First-principles data

When Rb2CdThO4 (space group No. 10) is calculated with DFT-r2SCAN, the minimum thorium–oxygen bond distance d_min is 2.31 angstrom, the minimum cadmium–oxygen bond distance d_min is 2.40 angstrom and the minimum rubidium–oxygen bond distance d_min is 2.82 angstrom.
When Mn(AsF6)2 (space group No. 4) is calculated with r²SCAN+U+rVV10, the energy barrier for interlayer sliding is 0.77 meV/Å² and the sliding barrier ΔE_slide (larger value if there are two inequivalent gaps) is 0.77 meV/Å².
When Hf3ZrSi2 (space group No. 42) is calculated with DFT-r2SCAN, the elastic stiffness constant C44 is 90.2 GPa, the elastic stiffness constant C55 is 125 GPa and the elastic stiffness constant C66 is 127 GPa.
When unstrained BaTiO3 (P4mm) is measured, the refractive index is 2.365 (at 546 nm). When unstrained BaTiO3 (tetragonal perovskite, P4mm) is measured, the electronic permittivity is 5.3 (single crystal, ellipsometry). We ran DFT-r2SCAN on tetragonal BaTiO3 (space group No. 99) ((110) plane strained biaxially by -2.4%, remaining dimensions unchanged) and found that its mean clamped-ion dielectric constant is 5.688 and its n∞ (orientational average) is 2.385.
We ran DFT-r2SCAN on MgHfPt (space group No. 62) and found that its principal component of the electric field gradient at the magnesium site is -0.25 ×10²¹ V/m², its EFG asymmetry parameter η at the Mg site is 0.43, its size of the Mg NMR quadrupolar coupling CQ is 1.20 MHz and its highest Mg NQR frequency is 0.348 MHz.
When V4GeC2Sb (space group No. 187) is calculated with DFT-r2SCAN, the formation energy is -0.43 eV/atom.
When MgHg2S3 (space group Imm2) (at 300 K) is calculated with r²SCAN+rVV10, the median heat-carrier MFP is 7.1 nm, the median group velocity vg of the heat carriers is 2.0 km s⁻¹ and the τ_median of heat-conducting phonons is 2.1 ps.
When valence-band holes in C3H8CaNO7P (space group No. 4) is calculated with HSE06+SOC (remark: The holes are so heavy that they may hop rather than move in bands, which the calculation assumes), the 300 K Seebeck coefficient when doped to 1e+18 carriers per cubic centimeter is 752 uV/K, the 300 K Seebeck coefficient when doped to 1e+19 carriers per cubic centimeter is 553 uV/K, the 300 K Seebeck coefficient when doped to 1e+20 carriers per cubic centimeter is 354 uV/K and the 300 K Seebeck coefficient when doped to 1e+21 carriers per cubic centimeter is 155 uV/K.
When MgBi2N (space group P63/mmc) is calculated with SevenNet-0 (machine-learned potential) (remark: without LO-TO splitting), the maximum zone-center phonon frequency (no LO-TO splitting) is 183 cm^-1.
We ran DFT-r2SCAN on HfF4 (space group No. 14) and found that its energy separation between the two highest valence bands is 0.00 eV.
We ran DFT-r2SCAN on La3Cu2Si3 (space group No. 63) and found that its La 5d PDOS per atom integrated over occupied states is 2.2, its lanthanum 5d band centre (filled states only, Fermi level at zero) is -2.25 eV, its La 4f PDOS per atom integrated over occupied states is 0.2, its lanthanum 4f band centre (filled states only, Fermi level at zero) is -1.78 eV, its Cu 3d PDOS per atom integrated over occupied states is 9.7 and its copper 3d band centre (filled states only, Fermi level at zero) is -3.51 eV.
We ran DFT-PBEsol on CSi4 (space group No. 119) (remark: without LO-TO splitting) and found that its maximum zone-center phonon frequency (no LO-TO splitting) is 627 cm^-1.
We ran DFT-r2SCAN on HfPd9Sb2 (space group No. 123) and found that its atomic volume is 16.1 Å^3/atom.
We ran DFT-r2SCAN on Pt2ZnGa4 (space group No. 166) and found that its average atomic basin volume of platinum from Bader analysis is 23.3 Å^3, its average atomic basin volume of zinc from Bader analysis is 16.2 Å^3 and its average atomic basin volume of gallium from Bader analysis is 15.4 Å^3.
We ran r²SCAN+rVV10 on the B1 MgO(100)/tetragonal CaHI(001) interface and found that its ideal work of separation is 0.256 J m-2, its minimum atom–atom distance between film and substrate is 3.36 angstrom and its interfacial dipole shift is -0.193 eV.
When silicon at the aluminum position in Cu2InAlSe4 (space group No. 121) (growth conditions giving the lowest defect formation energy) is calculated with r²SCAN with HSE06 band edges, the defect formation energy at the valence band maximum (q = +1) is -0.22 eV and the defect formation energy at the valence band maximum (q = 0) is 0.94 eV.
When CaIrSi2 (space group No. 63) is calculated with DFT-r2SCAN, the (ρλ)_max (worst transport axis) is 27.4 ×10⁻¹⁶ Ω m².
When orthorhombic Ca2Ge is calculated with DFT-r2SCAN, the frequency of the most intense IR-active phonon is 133 cm^-1, the highest infrared intensity among the vibrational modes is 309 km/mol, the IR intensity summed over all modes is 1098 km/mol and the largest ωLO among the polar modes is 227 cm^-1.
We ran PET-OMat-S (machine-learned potential) on Lu4Sb3Se (space group No. 25) and found that its bulk modulus B is 60 GPa.
We ran r²SCAN+rVV10 on K2BaUSe4 (space group No. 10) and found that its average atomic basin volume of potassium from Bader analysis is 22.5 Å^3, its average atomic basin volume of barium from Bader analysis is 27.5 Å^3, its average atomic basin volume of uranium from Bader analysis is 21.8 Å^3 and its average atomic basin volume of selenium from Bader analysis is 41.5 Å^3.
When Mg3CrHf2N6 (space group No. 12) is calculated with DFT-r2SCAN, the g(EF) is 0.27 per eV per atom.
We ran PET-OMat-S (machine-learned potential) on LaCoSn5 (space group No. 123) and found that its Hill-averaged shear modulus GH is 25.18 GPa, its VRH-averaged elastic modulus E is 66.60 GPa, its elastic stiffness constant C11 is 87.14 GPa, its elastic stiffness constant C12 is 56.51 GPa, its elastic stiffness constant C13 is 41.60 GPa and its elastic stiffness constant C33 is 110.1 GPa.
We ran DFT-r2SCAN on Na3Y2InO6 (space group No. 12) and found that its energy above the ground-state hull is 30 meV atom⁻¹, its energy of cohesion is 5.21 eV/atom and its crystal density is 4.75 g/cm^3.
When Na3CeF8 (space group No. 221) is calculated with DFT-r2SCAN, the real part ε1 of the complex permittivity for 633 nm light is 1.8 and the Im(ε) at 633 nm is 0.09.